Simulation summary

When hexagonal chromium monoselenide (space group P63/mmc) is calculated with PBE (remark: not the ground state), the net magnetization is 1.8 μ_B/atom.

We ran PBE on Sb2O3 (space group Cmme) and found that its V/N is 27 Å^3/atom. Experimentally, Sb2O3 (Fd-3m) has a volume of 17.10 Å³/atom (diffraction).

When the (001) CrB-type calcium monosilicide surface (space group Cmcm) (7.7 Å thick layer) is calculated with PBEsol, the E_vac − E_F is 3.5 eV.

We ran PBEsol on B1 magnesium selenide and found that its V/N is 20 Å^3/atom.

When a two-dimensional crystal of rhombohedral dibismuth tritelluride (space group R-3m) (1 layer thick) is calculated with PBE+D3(BJ), the energy of cleavage is 0.5 J/m².

We ran r²SCAN, of the electrons alone on monoclinic YBr4O(ClO2) (space group Pc) and found that its birefringence Δn is 0.861 and its refr. index is 2.100.

We ran the Bethe-Salpeter equation (on r²SCAN's bands) on vacancy-ordered double perovskite potassium hexachlorotitanate(IV) (space group Fm-3m) (gap: G0W0) and found that its S_1 exciton binding energy (BSE) is 1.653 eV, its energy difference ΔE between the lowest bright exciton and the lowest singlet state is 444 meV, its total oscillator strength of the lowest bright exciton is 1.00 per nm³, its f_osc (first bright exciton, optimal polarization) is 1.0 per nm³ and its E(S_1) − E(T_1) is 162.4 meV.

When orthorhombic NbPt2Al3 (space group Pmc21) is calculated with PBE, the bulk elastic modulus is 160 GPa.

When Cs5Fe2P4 (space group C2) is calculated with r2SCAN, the mass per unit volume is 3.75 g/cm3, the energy relative to competing phases is 61 meV/atom, the energy of cohesion is 2.78 eV per atom and the electronic density of states at the Fermi level N(E_F) is 0.30 per eV per atom.

When marcasite-type iron diselenide (space group Pnnm) is calculated with PBEsol, the longest Se–neighbour distance in the first coordination sphere is 2.563 Å.

We ran PBE on TiAgGa2 (space group P4/mmm) and found that its electronic DOS in a window of about ±0.2 eV centered on the Fermi energy is 0.463 states/eV per atom and its Fermi velocity averaged over the Fermi surface is 4.751 10⁵ m/s.

When monoclinic Li2Co3S4 (space group C2/c) is calculated with r2SCAN, the formation enthalpy is -0.7 eV per atom.